{"formula": "Zn2AlGaP2O2", "sg": "Pc", "xc": "DFT (PBEsol)", "volume [Å³ per atom]": 15.4}
{"formula": "Al2NP", "sg": "Pmma", "xc": "r2SCAN+D3(BJ)", "remark": "doubtful: the cells may differ in a second way, such as a distortion that only some of them made, so their differences needn't come from the stated change", "volume [Å³ per atom]": 14.1}
{"formula": "Bi3RhCa", "sg": "Amm2, no. 38", "xc": "r2SCAN+rVV10", "volume [Å³ per atom]": 27.3}
{"formula": "SnPdS", "sg": "Pca21, no. 29", "xc": "r2SCAN meta-GGA", "volume [Å³ per atom]": 19.6}
{"formula": "PaP2S6", "sg": "P42/m, no. 84", "xc": "r2SCAN+rVV10", "volume [Å³ per atom]": 25.7}
{"formula": "BiZnBaSb", "sg": "I4/mmm, no. 139", "xc": "r2SCAN+rVV10", "volume [Å³ per atom]": 30.8}
{"formula": "Ta2BaAs2O11", "sg": "R-3m, no. 166", "xc": "HSE06 hybrid DFT", "volume [Å³ per atom]": 15.6}
{"formula": "Zn7Pt3Pd", "sg": "Cmcm, no. 63", "xc": "r2SCAN meta-GGA", "volume [Å³ per atom]": 14.8}
{"formula": "AgBaP", "sg": "I41md, no. 109", "xc": "r2SCAN meta-GGA", "volume [Å³ per atom]": 26.1, "expt.": "AgBaP (P63/mmc): volume = 25.76 Å³/atom (diffraction)"}
{"formula": "Au2NpSi2", "sg": "I4/mmm, no. 139", "xc": "MACE-MPA-0 (machine-learned potential)", "volume [Å³ per atom]": 18.7, "expt.": "volume = 18.44 Å³/atom (diffraction)"}
{"formula": "Sr2GeSe2S2", "sg": "Ama2, no. 40", "xc": "r2SCAN+rVV10", "volume [Å³ per atom]": 26.7}
{"formula": "Si7Ge9", "sg": "P3m1, no. 156", "case": "+0.8% uniaxial strain parallel to [0001]", "xc": "HISS", "volume [Å³ per atom]": 21.3}
{"formula": "Ti4Mg3", "sg": "P6/mmm", "xc": "r2SCAN meta-GGA", "volume [Å³ per atom]": 18.7}
{"formula": "OsCuF6", "sg": "P-1, no. 2", "xc": "r2SCAN+U", "volume [Å³ per atom]": 12.6}
{"formula": "PtCuAg2O4", "sg": "P2/m, no. 10", "xc": "r2SCAN+U", "volume [Å³ per atom]": 13.1}
{"formula": "AlIn3N2PAs", "sg": "Cm", "xc": "r2SCAN meta-GGA", "volume [Å³ per atom]": 19.5}
{"formula": "cubic tantalum monocarbide", "xc": "DFT-LDA", "volume [Å³ per atom]": 10.8, "expt.": "volume = 11.04 Å³/atom (diffraction)"}
{"formula": "NiTi3Hf3Sb2", "sg": "P-62m, no. 189", "xc": "r2SCAN meta-GGA", "volume [Å³ per atom]": 19.2}
{"formula": "Li3BrI2", "sg": "I4/mmm, no. 139", "xc": "PET-MAD-S 1.6 (machine-learned potential)", "volume [Å³ per atom]": 25.0}
{"formula": "BaSrLa2Au4Sn4", "sg": "C2/m", "xc": "WC", "volume [Å³ per atom]": 27.2}
{"formula": "δ-In3Cu7", "xc": "r2SCAN meta-GGA", "volume [Å³ per atom]": 14.4, "expt.": "volume = 14.67 Å³/atom (diffraction)"}
{"formula": "AlFeMnNb", "sg": "F-43m, no. 216", "xc": "SevenNet-0 (machine-learned potential)", "volume [Å³ per atom]": 13.4}
{"formula": "Cu2Tl2CsF7", "sg": "I4/mmm, no. 139", "xc": "r2SCAN+U", "volume [Å³ per atom]": 16.2}
{"formula": "Cd4TeSe3", "sg": "R3m", "xc": "r2SCAN+rVV10", "volume [Å³ per atom]": 29.9}
{"formula": "SnTaZrS6", "sg": "P3m1, no. 156", "case": "at p = 1 GPa", "xc": "HSE06+D3(BJ)", "volume [Å³ per atom]": 19.8}
{"formula": "In6TiZr5", "sg": "Immm, no. 71", "xc": "r2SCAN meta-GGA", "volume [Å³ per atom]": 21.5}
{"formula": "CrCa2AsO6", "sg": "P21/m, no. 11", "xc": "r2SCAN+U", "volume [Å³ per atom]": 10.6}
{"formula": "In3P2As", "sg": "Imm2, no. 44", "xc": "optB88-vdW", "volume [Å³ per atom]": 27.9}
{"formula": "Au2AgNiIn2", "sg": "C2", "case": "+3% biaxial strain in the (010) plane", "xc": "r2SCAN meta-GGA", "volume [Å³ per atom]": 18.6}
{"formula": "MoCo3Al2", "sg": "P4/mmm", "xc": "EAM (force field)", "remark": "doubtful: it relaxed to a cell whose proportions differ from the given one's by over 8%", "volume [Å³ per atom]": 13.8}
{"formula": "ZnPdLi5", "sg": "R3m, no. 160", "xc": "r2SCAN meta-GGA", "volume [Å³ per atom]": 15.2}
{"formula": "TlPt2Hf2Sb", "sg": "I-42d, no. 122", "xc": "r2SCAN meta-GGA", "volume [Å³ per atom]": 21.5}